Calculated properties

With PET-MAD-S 1.6 (machine-learned potential), we obtain for TiHfSi2 [Pmn2_1, No. 31] a V/N of 15.9 Å³/atom.

Calculations on SnSi3 [P3m1] with WC yield a V/N of 23.3 Å³/atom.

With r²SCAN+rVV10, we obtain for Tl2PdPo2 [Pbam, No. 55] a V/N of 30.3 Å³/atom.

With DFT-r2SCAN, we obtain for In3Rh [Pm-3m, No. 221] a V/N of 19.7 Å³/atom.

With DFT-r2SCAN, we obtain for PtBaSi [P6_3/mmc, No. 194] a V/N of 25.5 Å³/atom.

Calculations on rutile-type IrO2 (under 1.5 GPa) with PET-OMAD-S (machine-learned potential) yield a V/N of 10.5 Å³/atom. When IrO2 (P42/mnm) at ambient pressure is measured, the volume is 10.68 Å³/atom (diffraction).

With r²SCAN+rVV10, we obtain for Ta3O7F [Cmmm, No. 65] a V/N of 14.1 Å³/atom.

Calculations on CoScO3 [Pnma] with DFT-PBE yield a V/N of 9.4 Å³/atom.

Calculations on Ga2Eu [P6_3/mmc, No. 194] with DFT-PBE yield a V/N of 22.6 Å³/atom. In experiments on Ga2Eu (Imma), the volume is 22.55 Å³/atom (293 K, diffraction).

With DFT-r2SCAN, we obtain for BaSb2Te2S2 [P2_1/m, No. 11] a V/N of 33.9 Å³/atom.

Calculations on ZnLiSi [P-6m2, No. 187] with DFT-r2SCAN yield a V/N of 15.2 Å³/atom.

Calculations on CrRbCl3 [P2_1/c, No. 14] with r²SCAN+U+rVV10 yield a V/N of 25.6 Å³/atom.

Calculations on chalcopyrite AlLiTe2 with PET-OMAD-S (machine-learned potential) yield a V/N of 29.4 Å³/atom.

Calculations on AlGaP2 [P-4m2, No. 115] with GFN1-xTB (tight binding) yield a V/N of 21.9 Å³/atom.

With r²SCAN+U, we obtain for CoLi2SiO4 [P1, No. 1] a V/N of 10.2 Å³/atom.

Calculations on Cu3InO2 [Pmma, No. 51] with optB88-vdW yield a V/N of 16.0 Å³/atom.

Calculations on CuI [Cmcm, No. 63] with revTPSS yield a V/N of 23.3 Å³/atom. In experiments on CuI (F-43m), the volume is 27.74 Å³/atom (diffraction).

With r²SCAN+U, we obtain for NbCoCa2O6 [R-3, No. 148] a V/N of 11.1 Å³/atom.

Calculations on Cu3Ag2Ni [C2/m, No. 12] with PET-OMat-S (machine-learned potential) yield a V/N of 13.6 Å³/atom.

Calculations on HgSrO2 [R-3m, No. 166] ((0001) biaxial strain, ε = -1.5%) with DFT-r2SCAN yield a V/N of 20.0 Å³/atom. When unstrained HgSrO2 (P3221) is measured, the volume is 20.14 Å³/atom (diffraction).

Calculations on NaCuH2 [I-42d] with DFT-r2SCAN yield a V/N of 10.6 Å³/atom.

With DFT-PBEsol, we obtain for Sc4S3N [Pm-3m] a V/N of 15.7 Å³/atom.

With DFT-PBE, we obtain for Al2WHf3C2 [P3m1, No. 156] a V/N of 15.8 Å³/atom.

Calculations on LiAuO2 [I4122] with DFT-r2SCAN yield a V/N of 11.7 Å³/atom.